chalcopyrite ZnSnP$_2$ (I-42d), -1.5% uniaxial strain parallel to [110] | GGA-PBEsol | V/N 22.1 Å³/atom
LiTl$_2$RhBr$_6$ (P-3m1) | r²SCAN+rVV10 shifted to the HSE06 gap | calculated optical absorption onset relative to E$_g$ 0.22 eV | absorption threshold for vertical transitions at α = 10 μm⁻¹ 3.62 eV | direct absorption coefficient at 589 nm 0.00 per μm | maximum theoretical PV efficiency for a 0.5-micrometer-thick absorber (direct absorption only) 5.9 %
MnNbS$_4$ (C2/m) | r²SCAN+rVV10 | Mn 3d orbital occupancy per atom 5.3 | band center ε_3d − E$_F$ of occupied Mn states -3.76 eV | Nb 4d orbital occupancy per atom 3.8 | S 3p orbital occupancy per atom 4.5 | band center ε_3p − E$_F$ of occupied S states -3.47 eV
ZnIn$_2$TiO$_6$ (R3) | DSH | calculated band-gap energy 4.90 eV
SrZn(AsO4)(OH) (P212121) | r2SCAN meta-GGA | non-SOC r2SCAN band gap 3.52 eV
Ca$_2$CePaP$_4$ (P2/m) | r2SCAN meta-GGA | average volume of calcium atoms by Bader partitioning 14.1 Å³ | average volume of cerium atoms by Bader partitioning 20.4 Å³ | average volume of protactinium atoms by Bader partitioning 20.6 Å³ | average volume of phosphorus atoms by Bader partitioning 32.1 Å³
HfZr$_2$Ni$_4$Sb$_4$ (I-42m) | r2SCAN meta-GGA | V/N 20.0 Å³/atom
pyrochlore Nd$_2$Sn$_2$O$_7$ | r2SCAN meta-GGA (remark: 4f levels left out) | hull distance 0.0 meV per atom | ρ$_{calc}$ 7.08 g/cm3 | E$_{form}$ (SOC) -2.777 eV/atom [measured: formation enthalpy -3061 kJ/mol (drop solution calorimetry with the oxides' enthalpies)]